DFT (r2SCAN) gives lead disulfide [Fd-3m, cubic] a volume of 26.4 Å³ per atom. DFT (r2SCAN) predicts that Fe2Ni2Ga [R-3m, rhombohedral] has a volume of 11.7 Å³ per atom. DFT (r2SCAN) predicts that FeRhIr3B3 [Pmmm, orthorhombic] has a volume of 11.3 Å³ per atom. DFT (r2SCAN) predicts that SrAlGeF [P3m1] has a volume of 20.7 Å³ per atom. DFT (r2SCAN) gives RbTlAgF3 [P21/m, monoclinic] a volume of 18.2 Å³ per atom. r2SCAN+rVV10 gives RbLiCdS2 [I-4m2, tetragonal] a volume of 23.8 Å³ per atom. DFT (r2SCAN) gives Ca2FeRh4B4 [Fmmm, orthorhombic] a volume of 13.2 Å³ per atom. PET-OMat-S (machine-learned potential) gives ordered Zn0.5Cd0.5Te [P-4m2, tetragonal] (uniaxial strain ε = +1.5% along [110]) a volume of 33.0 Å³ per atom. DFT (PBEsol) gives KHgSb [P63/mmc] a volume of 33.9 Å³ per atom. hybrid DFT (HSE06) gives LaYNi8Ge2 [Immm, orthorhombic] a volume of 14.1 Å³ per atom. HISS predicts that Y4GaN5 [C2/m, monoclinic] has a volume of 13.5 Å³ per atom. Experiment gives BaIF (P4/nmm) a volume of 28.74 Å³/atom (diffraction). r2SCAN+rVV10 predicts that matlockite-type BaIF [P4/nmm] has a volume of 28.5 Å³ per atom.